We ran HISS on Pb3HgSSe3 (Cm) and found that its calculated band gap is 1.2 eV. We ran mBEEF on the (010) facet of Pb₃SeTe₂ (C2/c, No. 15) (20.2 Å thick film) and found that its calculated band gap is 0.7 eV. When Mo₃Ni₂O₈ (P6₃mc, No. 186) is calculated with hybrid DFT (HSE06), the calculated band gap is 2.9 eV. Experimentally, it has a band gap of 1.7 eV (polar hexagonal A2Mo3O8 (kamiokite type), single crystal, optical transmittance). When Sr₂Sb₂O₅ (P2₁/m, No. 11) is calculated with hybrid DFT (HSE06), the calculated band gap is 3.1 eV. We ran DFT (LDA) on Tm2CdS4 (Fd-3m) (remark: 4f levels left out) and found that its calculated band gap is 0.9 eV. In experiments on Tm2CdS4 (Fd-3m), the optical gap is 2.4 eV (spinel, approximate, optical absorption). We ran HSE03 on Cu2CaGeTe4 (I-42m) (-2.4% biaxial strain in the (100) plane, other dimensions held) and found that its calculated band gap is 1.2 eV. When demicheleite-(I) (BiSI) (Pnma) is calculated with r²SCAN+D4, the calculated band gap is 2.1 eV. Measurements on it find a band gap of 1.63 eV (band-edge photoluminescence peak at room temperature). When Ru₂TaZrBa₄O₁₂ (R-3m, No. 166) is calculated with hybrid DFT (HSE06), the calculated band gap is 0.0 eV. When SrBaOTe (Pma2, No. 28) (SL with (m, n) = (2, 2)) is calculated with hybrid DFT (HSE06), the calculated band gap is 2.7 eV. We ran hybrid DFT (HSE06) on Mg₂GeSiN₄ (I-42m, No. 121) and found that its calculated band gap is 3.5 eV. When 1T-PdSe2 (P-3m1) (at 5 GPa) is calculated with HSE12s, the calculated band gap is 0.0 eV. When PdSe2 (distorted pyrite-type orthorhombic, Pbca) at ambient pressure is measured, the band gap is 0.4 eV. When chalcopyrite silver aluminium telluride (based on the r²SCAN-rVV10 crystal structure) is calculated with GLLB-SC, the calculated band gap is 2.3 eV. As measured, it has a band gap of 2.2 eV (chalcopyrite). When PdSi₃P₂ (P1, No. 1) is calculated with hybrid DFT (HSE06), the calculated band gap is 0.3 eV. We ran TM on CuSrAs (P6₃/mmc, No. 194) and found that its calculated band gap is 0.0 eV. When Sn₂Si₂CGe₃ (Amm2, No. 38) is calculated with v2-sregTM, the calculated band gap is 0.0 eV. We ran HSE06+D3 on Na2Be4(B2O5)(BO3)2 (P1) and found that its calculated band gap is 7.0 eV. We ran evGW@r²SCAN on Sb₂SSeTe (P2₁/m, No. 11) (+3% (010) biaxial strain) and found that its calculated band gap is 0.7 eV. We ran HSE12 on the (100) facet of Al₃MoTi₂ (Cmmm, No. 65) (4.1 Å thick film) and found that its calculated band gap is 0.0 eV. When Rb2Ag2SeTe (P-6m2) (-1% biaxial strain in the (10-10) plane) is calculated with hybrid DFT (HSE06), the calculated band gap is 0.7 eV. When CsCl-type cesium bromide (Pm-3m, No. 221) is calculated with hybrid DFT (HSE06), the calculated band gap is 5.5 eV. When it is measured, the band gap is 7.3 eV (CsCl type, mostly low-temperature values). When BP (R-3m) is calculated with hybrid DFT (HSE06), the calculated band gap is 1.5 eV. In experiments on BP (F-43m), the band gap is 2.0 eV (298 K). When MgCa₂TeO₆ (C2/m, No. 12) is calculated with DFT (r2SCAN), the calculated band gap is 4.0 eV. When BaB2O4 (R3c) is calculated with hybrid DFT (HSE06), the calculated band gap is 6.6 eV. Experiment gives it a band gap of 6.2 eV (β, single crystal, 298 K, direct). We ran DFT (r2SCAN) on AlMnB₄ (P6/mmm, No. 191) (spin polarisation off) and found that its calculated band gap is 0.0 eV.